At the r2SCAN meta-GGA level, PtRhP [F4̄3m, no. 216] shows an optical reflectivity R at 450 nm of 39 %, an optical reflectivity R at 550 nm of 57 %, an optical reflectivity R at 633 nm of 51 % and an optical reflectivity R at 650 nm of 51 %.
At the r2SCAN with HSE06 band edges level, a sulfur-on-zinc antisite defect (S_Zn) in ordered Cd₀.₂₅Zn₀.₇₅S [P4̄3m, no. 215] shows an emission bandwidth at 300 K for hole capture by a center of charge -1 of 0.59 eV.
According to DFT (PBEsol), CoIrPt2Cu2 [Cm] (2 + 2 superlattice) has a density of 16.20 g/cm^3, an avg. NN distance rNN of 2.559 Å, a lattice constant a of 11.62 Å, a b-axis length of 2.665 Å, a unit cell dimension c of 10.41 Å and a β (conventional cell) of 102.2 degrees.
At the r2SCAN with HSE06's shift level, amorphous Hf₀.₄₂Zr₀.₃Ti₀.₂₈O₂ (remark: a learned potential made the glass) shows a calculated Tauc gap of 4.272 eV and a refractive index (633 nm) of 2.230.
At the r2SCAN meta-GGA level, Sm₄N₂S₃ [C2/m, no. 12] (temperature: 600 K) shows a lattice thermal conductivity along the a axis within a single 100 nm grain of 1.6 W/(m K), a lattice thermal conductivity along the b axis within a single 100 nm grain of 4.0 W/(m K) and an intragranular κ_lat along the c axis (grain size 100 nm) of 1.9 W/(m K).
At the rev-vdW-DF2 level, PtTe [R3̄m, no. 166] shows an energy barrier for interlayer sliding of 13.51 meV/Å² and a sliding barrier ΔE_slide (larger value if there are two inequivalent gaps) of 13.51 meV/Å².
According to AM05, trimanganese silicide [Pm3̄n, no. 223] has a near-Fermi-level density of states (DOS, window half-width ≈ 0.4 eV) of 1.413 states/eV per atom, a spin polarization near EF of 25.56 % and a largest single-site spin moment (m_max) of 0.541 μ_B. As measured, Mn3Si (Fm-3m) has an ordered moment of 1.72 μB (single crystal, for Mn, single-crystal neutron diffraction).
At the r2SCAN meta-GGA level, Ca2FeIr3Ge4 [P-4m2] shows a number of 4p electrons per germanium atom in filled states of 3.0 and an occupied Ge 4p band centre relative to EF of -3.88 eV.
At the r2SCAN meta-GGA level, Zn₂IrLa₂ [C2/m, no. 12] shows an imaginary part of the interband dielectric function at 0.5 eV of 83, an imaginary part of the interband dielectric function at 0.75 eV of 42, an imaginary part of the interband dielectric function at 1 eV of 33, an imaginary part of the interband dielectric function at 1.25 eV of 27, an imaginary part of the interband dielectric function at 1.5 eV of 23 and an imaginary part of the interband dielectric function at 2 eV of 16.
According to r2SCAN meta-GGA, Cu₂IrBa₆ [Pnnm, no. 58] has a copper electric field gradient (Vzz) of 1.00 ×10²¹ V/m², an asymmetry parameter of the electric field gradient at Cu of 0.13, a magnitude of the Cu quadrupole coupling constant of 5.34 MHz and a highest-frequency Cu NQR line of 2.67 MHz.
At the r2SCAN+rVV10 level, MgCu₂SiSeS₃ [Cm, no. 8] shows a density of 3.84 g/cm^3, a formation energy with respect to competing phases of 20 meV per atom and a cohesive energy of 4.14 eV per atom.
According to r2SCAN meta-GGA, the (10-10) surface of Cd5ZnSe6 [P31m] (19.1 Å film) has a VBM depth below vacuum of 5.9 eV.
According to r2SCAN with HSE06 band edges, a platinum-on-bismuth antisite defect (Pt_Bi) in lisiguangite (PtCuBiS₃) (in the growth limit that most favours this defect) (remark: further charges may be stable) has a formation energy for EF in the middle of the band gap of 1.21 eV.
At the r2SCAN meta-GGA level, Pd₅Ca [P6/mmm, no. 191] shows an imaginary part of the interband dielectric function at 0.5 eV of 38, an imaginary part of the interband dielectric function at 0.75 eV of 37, an imaginary part of the interband dielectric function at 1 eV of 50, an imaginary part of the interband dielectric function at 1.25 eV of 41, an imaginary part of the interband dielectric function at 1.5 eV of 27 and an imaginary part of the interband dielectric function at 2 eV of 16.
At the HISS level, Sn₂PtLaSi [I4mm, no. 107] shows a min. optical phonon freq. at Γ (imag. as negative) of 72.56 cm-1.
According to PET-MAD, the (001) face of U₂SbTe [P4/mmm, no. 123] has an adsorption energy of intact N₂ from a machine-learned potential, with geometries optimized by the same potential of -1.17 eV.
At the r2SCAN meta-GGA level, lanthanum stannate [Fd3̄m, no. 227] shows an electron polaron coupling constant α of 1.63, an e⁻ polaron binding energy of 103 meV, a polaron effective mass m*p (electron) of 0.49 m_0, a hole Fröhlich coupling constant of 3.46, an Eb (hole polaron) of 225 meV and a m_pol (holes) of 4.3 m_0.
At the r2SCAN meta-GGA level, Cs2KMn(CN)6 [P21/c] shows an average partial charge on cesium by Bader partitioning of 0.91 e, an average partial charge on potassium by Bader partitioning of 0.89 e, an average partial charge on manganese by Bader partitioning of 1.44 e, an average partial charge on carbon by Bader partitioning of 0.77 e and an average partial charge on nitrogen by Bader partitioning of -1.46 e.
According to r2SCAN+rVV10, monolayer MoSSe (S side down)/Ni(111) has a work of adhesion W_adh for rigid separation of 1.475 J/m2, a vertical distance between the monolayer and the surface of 2.034 Å, a WF of the contact of 4.993 eV and a vacuum level change (sheet-covered minus bare surface) of -0.675 eV.
At the r2SCAN meta-GGA level, V2CrFe [Fm-3m] shows a calculated electronic band gap of 0.0 eV.
At the r2SCAN+U+rVV10 level, MnCuNa₂Br₆ [P1, no. 1] shows a me* (DOS) of 6.7 m_0, an effective density of states at the conduction band edge at 300 K of 4.4e+20 cm^-3, a splitting between the lowest CB and the next like-spin CB of 0.11 eV, an opposite-spin CB edge relative to the overall CB minimum of 3.39 eV, a hole effective mass of 9.5 m_0 and a hole density-of-states effective mass of 4.4 m_0.
At the DFT (PBEsol) level, AgRbCsP [P2₁/m, no. 11] shows a formation energy from the elements of -0.3 eV per atom.
According to rVV10, Ni₂Co₂ZrMg [P4̄m2, no. 115] (periodic 2/2 multilayer) has a near-Fermi-level density of states (DOS, window half-width ≈ 0.4 eV) of 1.001 states/eV per atom, a spin polarization near EF of -27.33 %, a largest single-site spin moment (m_max) of 0.900 μ_B, a MAE (positive for easy axis) of -0.042 meV per atom, a Ku of -0.501 MJ/m³ and an orbital magnetic moment of the most magnetic element of 0.064 μ_B.
According to r2SCAN+rVV10, MnSr₂SbSe₅ [Cmc2₁, no. 36] has a Sr-4d N(EF) per eV per Sr atom of 0.055, a Mn-3d N(EF) per eV per Mn atom of 0.40, a Sb-5s N(EF) per eV per Sb atom of 0.23, a Sb-5p N(EF) per eV per Sb atom of 0.065 and a Se-4p N(EF) per eV per Se atom of 0.46.
At the vdW-DF3-opt2 level, the (110) face of HgCaSrP₂ [Cmc2₁, no. 36] (12.3-Å-thick slab) shows a VBM depth below vacuum of 3.4 eV.
At the PET-OMat-S (machine-learned potential) level, In₃AgAs₂Te₂ [P4̄m2, no. 115] shows a min. optical phonon freq. at Γ (imag. as negative) of 31.90 cm-1.
According to r2SCAN+rVV10, amorphous AlSiOxNy (Al:Si = 82:18, O:N = 50:50) (remark: a learned potential made the glass; this method failed its lab check; its conductivities tend to be low) has an Allen-Feldman thermal conductivity at 600 K of 1.86 W/(m K).
According to r2SCAN+rVV10, chloraluminite (AlCl₃·6H₂O) has a magnitude of the O quadrupole coupling constant of 9.10 MHz, a highest-frequency O NQR line of 2.61 MHz, a chlorine electric field gradient (Vzz) of -4.55 ×10²¹ V/m², an asymmetry parameter of the electric field gradient at Cl of 0.50, a magnitude of the Cl quadrupole coupling constant of 9.00 MHz and a highest-frequency Cl NQR line of 4.68 MHz.
At the r2SCAN meta-GGA level, SnAu₂Ba₅ [I4/mcm, no. 140] shows a number of interstitial electrons per formula unit of 0.07.
According to HSE06 + SOC, holes in AgIn3P2Se2 [P-4m2] has a Seebeck coefficient at 900 K and a carrier concentration of 1e+18 cm⁻³ of 630 μV/K, a Seebeck coefficient at 900 K and a carrier concentration of 1e+19 cm⁻³ of 508 μV/K, a Seebeck coefficient at 900 K and a carrier concentration of 1e+20 cm⁻³ of 315 μV/K and a Seebeck coefficient at 900 K and a carrier concentration of 1e+21 cm⁻³ of 142 μV/K.
According to r2SCAN+rVV10, PdY₆Br₁₀ [P1̄, no. 2] (temperature: 300 K) has a cutoff frequency for 50% of the phonon heat transport in 100 nm grains of 27 cm-1 and a cutoff frequency for 90% of the phonon heat transport in 100 nm grains of 123 cm-1.
At the r2SCAN+U level, Ru₂MnBa₃O₉ [P3̄m1, no. 164] (temperature: 600 K) shows an a-axis phonon thermal conductivity κph of 2.5 W/(m K), a κ_lat (b axis) of 2.5 W/(m K) and a LTC along the c-axis of 2.3 W/(m K).